Simulation summary

crystal, symmetry, case, functional, remark, result, experiment
anatase titanium dioxide, #141, N-vacancy pair (N_O–Vac_O), r2SCAN meta-GGA, N_O–v_O(+7) may not be converged; a level of N_O–v_O may be missing, binding energy (positive if they attract) (N_O(+5) + v_O(+2) → N_O–v_O(+7)) -0.31 eV, -
CrTlFr2F6, #225, -, r²SCAN+U, -, magnetisation 0.18 T, -
1T-titanium disulfide, -, "neutral S vacancy defect (Vac_S), sulfur-rich environment", r²SCAN+rVV10, -, unrelaxed formation energy 3.14 eV, -
BeCa2Ge2O7, #113, -, HSE06 hybrid DFT, -, computed band gap 5.62 eV, -
Hg2RbF8, #2, -, HSE06 hybrid DFT, -, computed band gap 0.00 eV, -
Mo2TaTiGe2, #99, -, MS-B86bl, -, density of states within about 0.2 eV of the Fermi level 0.722 states/eV per atom, -
SrGe2P2, #105, -, r2SCAN meta-GGA, -, computed band gap 0.75 eV, -
C26H20N2S6, #2, -, r²SCAN+rVV10, -, formation energy 0.01 eV/atom, -
SrAg2InGe, Imm2, -, PET-OMat-S (machine-learned potential), -, formation energy -0.33 eV/atom, -
ZrTi2S, Cmcm, -, r2SCAN meta-GGA, -, formation energy -0.97 eV/atom, -
C6H10MnN8O, #2, -, r²SCAN+rVV10, -, elastic constant (C45) -1.2 GPa; elastic constant (C46) 1.4 GPa; elastic constant (C56) -0.3 GPa, -
AuAgK2Se2, #12, -, EV93, -, hole mass (harmonic mean over directions) 0.964 m_e, -
Au3Ag4Mn, #12, -, r2SCAN meta-GGA, -, resistivity times mean free path along worst axis 16.8 ×10⁻¹⁶ Ω m², -
SrHfN2, P4/nmm, -, r2SCAN meta-GGA, -, rms displacement along one axis at 0 K (Sr) 0.043 Å; rms displacement along one axis at 0 K (Hf) 0.027 Å; rms displacement along one axis at 0 K (N) 0.060 Å, -
Mo2BaF8, #71, -, BEEF-vdW, not the ground state, magnetic moment 0.55 μB/atom, -
AuCoY2C, #123, -, r2SCAN meta-GGA, -, "electrons per atom (filled shells, Y 4d) 2.1; band centre from the Fermi level (filled shells, Y 4d) -2.73 eV; electrons per atom (filled shells, Co 3d) 7.7; band centre from the Fermi level (filled shells, Co 3d) -2.37 eV; electrons per atom (filled shells, Au 5d) 9.6; band centre from the Fermi level (filled shells, Au 5d) -5.03 eV", -
glassy P0.1Se0.77S0.13, -, -, r²SCAN+rVV10, a learned potential made the glass, density 3.709 g/cm³; Young's modulus 11.790 GPa; mean coordination 2.100; mean bond length 2.300 Å; formation energy 0.065 eV/atom, -
SnIn2MgO6, #164, -, rev-vdW-DF2, -, reflectance at 589 nm 15.80 %; refractive index at 589 nm 2.230; extinction coefficient at 589 nm 0.401; refractive index at 193 nm 1.996; extinction coefficient at 193 nm 0.767, -
Mo(110) on B-ended ScB2(0001) (aluminium diboride structure), -, -, r²SCAN+rVV10, -, work of separation 6.22 J/m²; work of adhesion (at most twice the metal's surface energy) 6.22 J/m²; contact angle 32 degrees; spacing 1.80 Å, -
Mn2BaP2, #139, -, r2SCAN meta-GGA, -, formation energy -1.05 eV/atom, -
Ti2Sn3SSe9, #156, lattice fixed to that of Sn3Zr2SSe9, HSE06 hybrid DFT, -, computed smallest direct gap 0.982 eV, -
BaTiAs2O8, P-3, +4.5% biaxial strain in the (0001) plane, HSE06+BSE, -, binding energy of the lowest direct exciton 0.809 eV; refractive index at 589 nm with excitons 2.068, -
MoCa3O6, #14, -, r2SCAN meta-GGA, -, field gradient Vzz (Mo) -2.52 ×10²¹ V/m²; field gradient's asymmetry (Mo) 0.69; quadrupole coupling size (Mo) 1.34 MHz; highest NQR line (Mo) 0.373 MHz, -
Cr2Mn3Si3O12, #230, -, r²SCAN+U, -, elastic constant (C11) 294 GPa; elastic constant (C12) 107 GPa; elastic constant (C44) 69.6 GPa, -
barium monoferrite (Fe2BaS4), -, -, r2SCAN meta-GGA, -, elastic constant (C16) -9.2 GPa, -
tetragonal PbTiO3, P4mm, at 600 K, r2SCAN meta-GGA, -, median free path (heat carriers) 6.0 nm; median speed (heat carriers) 2.9 km/s; median lifetime (heat carriers) 3.4 ps, -
SnInScSrO6, #146, -, r2SCAN meta-GGA, doubtful, hole mass (harmonic mean over directions) 2.556 m_e, -
aluminum phosphate tridymite, #186, -, r²SCAN shifted to the HSE06 gap, -, refractive index at long wavelengths 1.39; electronic permittivity 1.94; refractive index at 589 nm 1.40; birefringence at long wavelengths 0.000; birefringence at 589 nm 0.000; Abbe number 86, "AlPO4 (P3221): electronic permittivity 2.32 (in the basal plane, optical value quoted from Weber's handbook); AlPO4 (berlinite): refractive index 1.529 (at 589 nm, single tabulated index)"
SnPbTe2, #166, -, HSE06 hybrid DFT, -, computed band gap 0.67 eV, -
TiRuW2N4, Amm2, -, r²SCAN+SOC, -, formation energy -0.55 eV/atom, -
Al4Pd3Ni, #123, -, r2SCAN meta-GGA, -, interband ε2 (0.5 eV) 27; interband ε2 (0.75 eV) 6.8; interband ε2 (1 eV) 3.2; interband ε2 (1.25 eV) 2.0; interband ε2 (1.5 eV) 1.5; interband ε2 (2 eV) 3.2, -
Ga5ZnIr6, #65, -, r2SCAN meta-GGA, -, colour CIELAB (L*) 74; colour CIELAB (a*) 1; colour CIELAB (b*) 1; colour CIELAB (C*) 2, -